Computed values

r2SCAN predicts that the (110) surface plane of Dy2MgGe2 (dysprosium magnesium germanide) [No. 127] (terminated by 2 Mg, with Dy beneath and, on the other side, Dy-terminated, with Ge beneath) has a mean specific surface energy of 1.49 J/m² and an average tensile surface stress (τ11 + τ22)/2 of 0.9 N/m.
r2SCAN gives the Ba-Rh-Pd-Au compound Ba6RhPd2Au [No. 146] a volume per atom of 39.9 A^3/atom.
r2SCAN gives the Ta-W-Ru compound Ta2WRu [No. 225] a ratio of the second-largest to the largest principal plasma energy of 1, a flat-surface absorptance averaged over the solar spectrum of 38 %, a daylight transmittance at a film thickness of 10 nm of 10 %, a negative of the ratio of the real to the imaginary part of the permittivity at 633 nm of 0.00, a R(633 nm) of 66 % and a variation of reflectance R with polarisation at 633 nm of 0 points.
PBEsol+U predicts that AgBiFe2O6(O2) [No. 1] (remark: signs depend on the cell's orientation) has an e21 component of the piezoelectric stress tensor of -0.86 C m⁻², an e22 component of the piezoelectric stress tensor of -1.53 C m⁻², an e23 component of the piezoelectric stress tensor of -0.54 C m⁻², an e24 component of the piezoelectric stress tensor of -0.76 C m⁻², an e25 component of the piezoelectric stress tensor of -0.12 C m⁻² and an e26 component of the piezoelectric stress tensor of 0.57 C m⁻².
r2SCAN+rVV10 predicts that Cd2SiS4 [No. 82] has an E_f of -0.77 eV atom⁻¹.
r2SCAN predicts that PuSbO4(OH)2 [No. 2] has an effective mass mn* for electrons 11° away from the c axis of 2.4 m_e, a me* (11° from a*) of 6.8 m_e and an electron effective mass at 23° from the b axis of 29 m_e.
HSE06 gives Cs(H2S)(SeH) [No. 62] a magnetic moment of 0.00 μ_B/atom.
PBEsol gives the (010) surface plane of Pt5PdGe2Si [No. 38] (22.8 Å thin film) a WF of 5.05 eV.
r2SCAN+U predicts that Pb3Zn3W2O12 (lead zinc tungsten oxide) [No. 230] (temperature: 300) has a κL along c at 300 K (r2SCAN+U, phonon BTE) of 1.09 W/m·K.
r2SCAN predicts that the Mg-Zr-Ga compound MgZrGa [No. 139] has an electronic DOS at the Fermi energy of 0.36 per eV per atom.
PBEsol gives MAX-phase Ti2GeC (remark: without LO-TO splitting) a highest Γ-point phonon frequency of 646 cm⁻¹.
r2SCAN predicts that the Sr-Ag-Sn compound SrAg5Sn2 [No. 71] has an E_f of -0.15 eV atom⁻¹.
r2SCAN+rVV10 predicts that Hg2AsBr [No. 51] has a m*_DOS,h of 1.0 m_e, a Nv at 300 K of 2.6e+19 cm⁻³ and a ΔE(VB1–VB2) of 0.06 eV.
DD-RSH-CAM predicts that substitutional zirconium on the holmium site in HoCuS2 (holmium copper sulfide) [No. 62] (remark: further charges may be stable; 4f levels left out) has a (+1/0) thermodynamic transition level above the valence band edge of 2.09 eV, a (+1/0) thermodynamic transition level below the conduction band edge of 0.95 eV, a (0/-1) thermodynamic transition level above the valence band edge of 2.84 eV and a (0/-1) thermodynamic transition level below the conduction band edge of 0.19 eV.
r2SCAN+U gives Cs2Pu3O8(SeO3)2 [No. 2] an electric field gradient Vzz at Cs of -8.99 ×10²¹ V/m², a η of the EFG at Cs of 0.41, a magnitude of e²qQ/h at the Cs site of 0.745 MHz, a highest NQR transition frequency for Cs of 0.157 MHz, an electric field gradient Vzz at Se of -34.7 ×10²¹ V/m² and a η of the EFG at Se of 0.06.
HSE06 predicts that LiScSn2O6 [R3] has a lowest zone-center optical phonon frequency (negative if imaginary) of 166.6 cm⁻¹.
r2SCAN predicts that ThRhP (thorium rhodium phosphide) [No. 194] has a bare plasma frequency ωpl of 2.55 eV, a Fermi velocity vF (rms) of 3.99 ×10⁵ m/s, a ρλ of 32.9 ×10⁻¹⁶ Ω m², a minimum plasma frequency of 1.77 eV, a plasma frequency along the direction where it is highest of 2.86 eV and a resistivity–mean free path product along the best axis of 27.6 ×10⁻¹⁶ Ω m².
r2SCAN predicts that a neutral oxygen vacancy in Cu6ZnO8 (copper zinc oxide) [No. 225] (in the oxygen-rich limit) has a formation energy of 2.01 eV.
r2SCAN gives BaMg2O3 (barium magnesium oxide) [No. 36] a r2SCAN electronic dielectric constant of 3.29.
PBEsol gives Nb6AlBi [P4/mmm] a volumetric mass density of 8.63 g/cm3, a formation energy ΔEcp relative to the most competing phases of 49 meV per atom and a DOS at the Fermi level of 0.69 per eV per atom.
r2SCAN+rVV10 shifted to the HSE06 gap gives C3H8NO6PZn [No. 14] a long-wavelength index of refraction of 1.59, an electronic contribution to the dielectric constant of 2.53, a refractive index at 589 nm of 1.60, a zero-frequency electronic birefringence Δn(0) of 0.036, a Δn at 589 nm of 0.039 and an Abbe number of 71.
Measurements on BN (F-43m) find a highest zone-centre phonon of 1056 cm⁻¹ (zinc blende (cubic), Raman scattering). vdW-DF2 predicts that zinc-blende BN (remark: without LO-TO splitting) has a highest Γ-point phonon frequency of 978 cm⁻¹.
r2SCAN predicts that the Hf-Ag-Zn-In compound HfAgZnIn [No. 99] has a volumetric mass density of 10.46 g/cm3, a mean nearest-neighbour distance of 2.823 angstrom, a unit-cell parameter a of 3.097 angstrom, a cell parameter along the c axis of 7.720 angstrom and a mean distance between the hafnium site and the 13 closest atoms of 3.059 angstrom.
HSE06 predicts that KBa2Y(CN2)4 [No. 89] has a calculated min. direct gap of 3.31 eV and a calculated Eg^SOC of 3.10 eV.